DFT results

crystal & symmetry & case & expt. & theory & remark & result \\
\hline
RbAuBr3 & No. 12 & - & - & r2SCAN+rVV10 & - & theoretical density 5.35 g/cm^3; cohesive energy (E_coh) 2.78 eV per atom \\
Rb3WO4F & No. 140 & - & - & GGA-PBEsol & - & theoretical density 4.84 g/cm^3 \\
Co2Sb2O7 pyrochlore & - & - & - & PBE+U & - & formation energy -1.58 eV per atom \\
Ga3SbP2 & Imm2 & - & Ga3SbP2 (alloy, F-43m): band gap = 1.65 eV (film) & DD-r2SCANH with spin-orbit coupling & - & theoretical band-gap energy 1.38 eV \\
Sr3Al2Si3 & P-62m & - & - & r²SCAN & - & magnetic moment 0.00 μB/atom \\
ordered Sn0.5Si0.5O2 & No. 82 & - & - & GGA-PBEsol & - & electron effective mass 0.60 mₑ \\
HgNbS2 & No. 187 & wavelength: 633, thickness: 10 & - & r²SCAN & - & polarization-dependent reflectance difference (633 nm) 12 points \\
SrBi3 & No. 221 & - & - & r²SCAN & - & spectral bandwidth of optical hyperbolicity 0.00 eV; CIE 1976 a,b chroma 2; CIE L* 89; colour coordinate a* 1; colour coordinate b* 1; minimum principal-axis plasma energy ħω_p,min 6.56 eV \\
TiTaAg2 & P-6m2 & - & - & GGA-PBEsol & - & minimum optical phonon frequency ω_min at the Γ point (imaginary modes negative) 61.40 cm^-1 \\
Gd3Ni3IrGa2 & No. 12 & - & - & r²SCAN & - & formation energy -0.56 eV per atom \\
RuBe & P63/mmc & - & - & r²SCAN & - & magnetic moment 0.00 μB/atom \\
GdLuSc2Al4 & No. 123 & - & - & r²SCAN & - & theoretical density 5.28 g/cm^3; decomposition energy ΔEd (compound minus competing phases) 30 meV per atom; cohesive energy (E_coh) 4.28 eV per atom; density of states at the Fermi level 0.38 per eV per atom \\
SnS2 & - & sheet, two layers, parallel, S over a deeper S & - & PBE+D3(BJ) & - & interlayer binding energy Eb of the two sheets 0.305 J/m2 \\
TiMoPt2Ni2 & No. 12 & - & - & GGA-PBEsol & - & mean density of states in a window of roughly ±0.2 eV centred on EF 0.791 states/eV per atom \\
Nowotny–Juza LiZnN & - & at 10 GPa & - & PET-MAD-S 1.6 (machine-learned potential) & without LO-TO splitting & highest phonon wavenumber at q = 0 (without LO–TO splitting) 534 cm^-1 \\
Ba2Sn2TeS3 & No. 7 & - & - & r²SCAN & - & volume 32.0 Å^3/atom \\
DyBi2O4I & No. 123 & - & - & GGA-PBE & - & theoretical density 8.45 g/cm^3; decomposition energy ΔEd (compound minus competing phases) -45 meV per atom \\
Mg2Rh2PdSn4 & I-4m2 & - & - & r²SCAN & - & theoretical density 7.44 g/cm^3; decomposition energy ΔEd (compound minus competing phases) 8 meV per atom; cohesive energy (E_coh) 3.98 eV per atom; density of states at the Fermi level 0.47 per eV per atom \\
Pd2In3Sn & Pmma & - & - & a learned potential, quasi-harmonic to first order, on a structure that the potential relaxed and DFT didn't & - & direction-averaged linear CTE at 300 K (MLIP) 14.1 10⁻⁶/K; average coefficient of linear thermal expansion between 300 and 1000 K from a machine-learned interatomic potential 14.4 10⁻⁶/K; MLIP-predicted mode-averaged Gruneisen parameter at T = 300 K 2.01; thermal pressure coefficient at 300 K from a machine-learning potential 3.80 MPa/K; MLIP-predicted coefficient of thermal expansion αa at 300 K 13.9 10⁻⁶/K; MLIP-predicted axial thermal expansion coefficient αb at 300 K 13.9 10⁻⁶/K \\
alpha-GaAsO4 & No. 152 & - & - & HSE06 & - & theoretical band-gap energy 5.44 eV \\
Co2GeSi & P21 & - & - & r²SCAN & - & volume 11.2 Å^3/atom \\
Si2H6IBr & P21 & - & - & r2SCAN+D4 & - & magnetic moment 0.00 μB/atom \\
MoO(PO4) & P4/n & - & MoO(PO4) (Cc): volume = 12.23 Å³/atom (300 K, diffraction) & r2SCAN+rVV10 & - & volume 11.4 Å^3/atom \\
gamma-InSe & No. 160 & isolated sheet, 3 layers & - & PBE+D3(BJ) & - & energy of cleavage 0.31 J/m2 \\
Hf3TiC4 & Pm-3m & - & - & PET-OMAD-S (machine-learned potential) & - & G_VRH 158.2 GPa; polycrystalline Young's modulus (Hill) 387.5 GPa; largest normal-mode wavenumber at the simulation cell's Brillouin-zone center 592.8 cm^-1; enthalpy of mixing ΔH_mix from the Fm-3m end members TiC and HfC 44.54 meV per atom; polycrystalline Poisson's ratio ν (Hill average) 0.225; vL (polycrystal) 6.318 km/s \\
MoReS4 & No. 9 & isolated sheet, 2 layers & - & r2SCAN+D3(BJ) & - & energy of cleavage 0.49 J/m2 \\
GaS & No. 12 & - & - & r2SCAN+rVV10 & - & electron DOS mass 0.36 mₑ; electron effective mass in the lightest direction 0.29 mₑ; m*e along the heaviest axis 0.48 mₑ; CB to CB+1 separation ΔE at the CBM k-point 0.67 eV; hole DOS mass 0.99 mₑ; hole effective mass in the lightest direction 0.15 mₑ \\
LuOF & R-3m & - & - & PET-OMAD-S (machine-learned potential) & - & volume 12.7 Å^3/atom \\
MoSe2:Nb ([Nb] = 10^17 cm⁻³, growth temperature 900 °C, anion share 0.7) & - & - & - & r2SCAN & - & log₁₀ of the free-hole density nh in cm⁻³ 16.92; log₁₀ solid solubility (cm⁻³) 20.85; solute supersaturation Δμ -1.41 eV \\
SnPtSe4 & No. 10 & isolated sheet, 1 layer & - & PBE+D3(BJ) & - & energy of cleavage 0.49 J/m2 \\
antifluorite Li2S & Fm-3m & - & - & GGA-PBE & - & vL (polycrystal) 7.182 km/s; S-wave velocity of the polycrystalline material 4.487 km/s; Debye temperature derived from elastic moduli 590.5 K \\
LaF3 & No. 194 & - & - & rev-vdW-DF2 & - & magnetic moment 0.00 μB/atom \\